Simulation summary

r2SCAN+rVV10 predicts that Li<sub>2</sub>YScTe<sub>4</sub> (P2/m, #10) has an energy above hull of 16 meV/atom, a cohesive energy of 4.17 eV/atom, a density of 5.04 g/cm³ and a formation energy with spin-orbit coupling of -1.439 eV/atom. HSE06 gives CaNiSi<sub>2</sub> (Cmcm, #63) (remark: without LO-TO splitting) a top optical phonon of 428 cm-1. r2SCAN+rVV10 gives V<sub>3</sub>S<sub>2</sub> (I4/mmm, #139) a lowest optical phonon at the zone centre (negative if imaginary) of 80.92 cm⁻¹. PBEsol+DMFT at 600 K with a fixed double counting gives Fe<sub>5</sub>Si<sub>2</sub>B (I4/mcm, #140) a magnetic ions' share of the states at the poorer edge of the gap by DMFT, taken as 0 if there is no gap or a wide band sets it of 0.00 %. HSE06 predicts that rubidium pentafluoroantimonate (001) (Cmcm, #63) (6.8 Å thick layer) has a theoretical smallest direct gap of 5.085 eV. r2SCAN+rVV10 predicts that gallium(II) sulfide (R-3m, #166) has a theoretical least direct gap of 2.02 eV. Experimentally, GaS (3-layer polytype, R-3m) has a band gap of 2.55 eV (film, room-temperature photoluminescence). PBEsol gives Ru3Rh2Al5 (P2/m) an elastic Debye temperature of 538.5 K. optB86b-vdW gives ordered RuPdSb<sub>0.5</sub>As<sub>0.5</sub> (P-4m2, #115) a volume of 17.3 Å³/atom. r2SCAN with HSE06 band edges predicts that a substitutional Cl impurity at the O site (Cl<sub>O</sub>) in cubic hafnium pyrovanadate (Pa-3, #205) (crystallographic site 24d, x/a = 0.06, y/b = 0.7, z/c = 0.41) (remark: further charges may be stable) has a zero phonon line (hole capture at charge 0) of 3.20 eV, a relaxation energy (hole capture at charge 0) of 0.89 eV, a mean phonon energy (hole capture at charge 0) of 92 meV, a lower bound on the Huang Rhys factor (hole capture at charge 0) of 9.6 and an emission peak if radiative (hole capture at charge 0) of 2.31 eV. r2SCAN gives SrZnPdF6 (P312) (at 300 K) a frequency below which heat is carried in 100 nm grains (50%) of 54 cm-1 and a frequency below which heat is carried in 100 nm grains (90%) of 130 cm-1. HSE06 gives Rb2NbI2Cl4 (Fmmm) a theoretical least direct gap of 1.46 eV. r2SCAN+rVV10 with HSE06 band edges predicts that a substitutional Cr impurity at the Pt site (Cr<sub>Pt</sub>) in platinum disulfide (R-3m, #166) (Δμ at the growth limit of lowest defect ΔH<sub>f</sub>) (remark: further charges may be stable) has a formation energy with Fermi level at valence band top (charge +2) of 1.61 eV, a formation energy with Fermi level at valence band top (charge 0) of 1.34 eV and a formation energy with Fermi level at valence band top (charge -1) of 1.60 eV. r2SCAN gives La<sub>8</sub>MgZn<sub>2</sub> (C2/m, #12) an interband ε2 (0.5 eV) of 97, an interband ε2 (0.75 eV) of 62, an interband ε2 (1 eV) of 53, an interband ε2 (1.25 eV) of 44, an interband ε2 (1.5 eV) of 34 and an interband ε2 (2 eV) of 23. r2SCAN predicts that YPd<sub>2</sub>Ge<sub>2</sub> (P4/nmm, #129) has an interband ε2 (0.5 eV) of 60, an interband ε2 (0.75 eV) of 33, an interband ε2 (1 eV) of 25, an interband ε2 (1.25 eV) of 24, an interband ε2 (1.5 eV) of 20 and an interband ε2 (2 eV) of 11. mBEEF predicts that a substitutional W impurity at the Zr site (W<sub>Zr</sub>) in ordered Hf<sub>0.5</sub>Zr<sub>0.5</sub>N (P-6m2, #187) (site fraction 1/9) has a density of states within about 0.4 eV of the Fermi level of 0.265 states/eV per atom. r2SCAN+U shifted to the HSE06 gap gives MgCdCo2F8 (Cmmm) an onset of direct absorption at 1 per μm of 5.84 eV, a theoretical onset above band gap of 1.35 eV, an onset of direct absorption at 10 per μm of 7.03 eV, a direct absorption at 589 nm of 0.00 per μm and an efficiency of an ideal solar cell 0.5 μm thick by direct absorption of 0.0 %.